formula & symmetry & expt. & theory & remark & B/G & longitudinal wave velocity [km/s] & sound velocity vT (shear mode) [km/s] & mean acoustic wave velocity [km/s] & Debye temperature [K] & κL,min [W/(m·K)] \\
\hline
NbTi4S8 & R-3m, No. 166 & - & DFT (r2SCAN) & metallic, and in good metals electrons carry most of the heat & 1.51 & 6.50 & 3.86 & 4.27 & 484 & 1.1 \\
InRh8Ca3 & R3m, No. 160 & - & DFT (r2SCAN) & metallic, and in good metals electrons carry most of the heat & 2.83 & 5.06 & 2.48 & 2.78 & 321 & 0.83 \\
ZnCu4Ir & Cmmm, No. 65 & - & DFT (r2SCAN) & metallic, and in good metals electrons carry most of the heat & 3.07 & 4.77 & 2.27 & 2.56 & 330 & 0.97 \\
NiFeSi4 & R-3m, No. 166 & - & DFT (r2SCAN) & metallic, and in good metals electrons carry most of the heat & 2.52 & 7.62 & 3.88 & 4.35 & 554 & 1.6 \\
rhombohedral antimony triiodide & R-3, No. 148 & - & r²SCAN+rVV10 & - & 1.69 & 2.15 & 1.23 & 1.37 & 118 & 0.22 \\
Mn3BaO6 & C2/m, No. 12 & - & r²SCAN+U & metallic, and in good metals electrons carry most of the heat & 1.95 & 6.32 & 3.49 & 3.89 & 509 & 1.4 \\
HgAg2SiSe2S2 & C2, No. 5 & - & DFT (r2SCAN) & - & 3.44 & 3.42 & 1.56 & 1.76 & 182 & 0.44 \\
MoTiAs4 & Cm, No. 8 & - & DFT (r2SCAN) & metallic, and in good metals electrons carry most of the heat & 1.34 & 5.99 & 3.66 & 4.04 & 466 & 1.1 \\
Nb2Lu2O7 & Fd-3m, No. 227 & - & DFT (r2SCAN) & - & 2.17 & 6.25 & 3.34 & 3.73 & 483 & 1.4 \\
Ni4Rh4Ga & I4/mmm & - & DFT (r2SCAN) & metallic, and in good metals electrons carry most of the heat & 2.25 & 5.63 & 2.97 & 3.32 & 427 & 1.2 \\
Ga3Sr2Ge & Fmmm, No. 69 & - & DFT (r2SCAN) & metallic, and in good metals electrons carry most of the heat & 1.16 & 4.68 & 2.96 & 3.26 & 331 & 0.69 \\
C6H10Ag2I2N2S2 & P-1 & - & r²SCAN+rVV10 & - & 2.28 & 2.67 & 1.40 & 1.57 & 197 & 0.54 \\
RuAsSe & P2_1, No. 4 & - & DFT (r2SCAN) & - & 1.47 & 5.92 & 3.54 & 3.92 & 447 & 1.1 \\
Sc3RbF10 & Pmma, No. 51 & - & DFT (r2SCAN) & - & 1.35 & 5.11 & 3.12 & 3.44 & 424 & 1.1 \\
CrP3O9 & P21/c & - & r²SCAN+U & - & 1.33 & 6.63 & 4.06 & 4.49 & 545 & 1.4 \\
Sr3Pd3Zn8 & Immm & - & DFT (r2SCAN) & metallic, and in good metals electrons carry most of the heat & 1.88 & 3.50 & 1.95 & 2.17 & 239 & 0.56 \\
LiTaO3 (lithium tantalate) & P4mm, No. 99 & LiTaO3 (R3c): longitudinal speed of sound 6.19 km/s; LiTaO3 (trigonal, R3c): transverse speed of sound 3.514 km/s (298 K, Hill average of measured adiabatic single-crystal elastic constants), Debye temperature 527.6 K (298 K, from elastic constants, Hill average of measured adiabatic single-crystal elastic constants) & DFT (r2SCAN) & - & 2.02 & 6.39 & 3.49 & 3.89 & 501 & 1.4 \\
ZnPt2Mg4 & R-3m, No. 166 & - & DFT (r2SCAN) & metallic, and in good metals electrons carry most of the heat & 3.41 & 4.02 & 1.85 & 2.08 & 238 & 0.63 \\
PtRhCo6 & P-6m2, No. 187 & - & DFT (r2SCAN) & metallic, and in good metals electrons carry most of the heat & 2.76 & 5.45 & 2.69 & 3.02 & 395 & 1.2 \\
BaIrAs & P213 & - & r²SCAN+rVV10 & metallic, and in good metals electrons carry most of the heat & 3.23 & 3.77 & 1.76 & 1.99 & 203 & 0.48 \\
NiLaSrO4 & I4mm, No. 107 & NiLaSrO4 (tetragonal K2NiF4 type, I4/mmm): Debye temperature 405 K (ceramic, calorimetric, low-temperature specific heat below 16 K) & r²SCAN+U & metallic, and in good metals electrons carry most of the heat & 1.90 & 6.26 & 3.48 & 3.88 & 491 & 1.3 \\
CuNiBaAs2 & I-4m2, No. 119 & - & DFT (r2SCAN) & metallic, and in good metals electrons carry most of the heat & 2.06 & 4.01 & 2.18 & 2.43 & 265 & 0.62 \\
LiAs & P21/c & - & DFT (r2SCAN) & - & 1.72 & 4.00 & 2.29 & 2.54 & 288 & 0.69 \\
ordered Cd0.5Zn0.5Te0.5Se0.5 & R3m, No. 160 & - & r²SCAN+rVV10 & - & 2.76 & 3.63 & 1.79 & 2.01 & 197 & 0.43 \\
MgIr3Ga2 & P4/mmm & - & DFT (r2SCAN) & metallic, and in good metals electrons carry most of the heat & 1.99 & 4.90 & 2.69 & 3.00 & 370 & 0.98 \\
MnMg2Te3 & Cc, No. 9 & - & r²SCAN+rVV10 & - & 3.16 & 3.71 & 1.75 & 1.97 & 183 & 0.39 \\
TbB4 (terbium tetraboride) & P4/mbm, No. 127 & - & DFT (r2SCAN) & metallic, and in good metals electrons carry most of the heat & 1.21 & 7.70 & 4.83 & 5.31 & 730 & 2.1 \\
AlOF (aluminium oxyfluoride) & Pnma, No. 62 & - & DFT (r2SCAN) & - & 1.61 & 7.55 & 4.40 & 4.88 & 668 & 1.9 \\
RhMnCaGe2 & I-4m2, No. 119 & - & DFT (r2SCAN) & metallic, and in good metals electrons carry most of the heat & 1.91 & 5.04 & 2.80 & 3.12 & 354 & 0.86 \\
Hf3SbS8 & R-3m, No. 166 & - & r²SCAN+rVV10 & metallic, and in good metals electrons carry most of the heat & 1.72 & 3.46 & 1.98 & 2.20 & 230 & 0.51 \\
BiY4Te2Se & P2/m, No. 10 & - & r²SCAN+rVV10 & metallic, and in good metals electrons carry most of the heat & 1.89 & 4.20 & 2.34 & 2.61 & 255 & 0.53 \\
HgYb & Pm-3m, No. 221 & - & DFT (r2SCAN) & metallic, and in good metals electrons carry most of the heat & 2.01 & 2.70 & 1.47 & 1.64 & 167 & 0.36 \\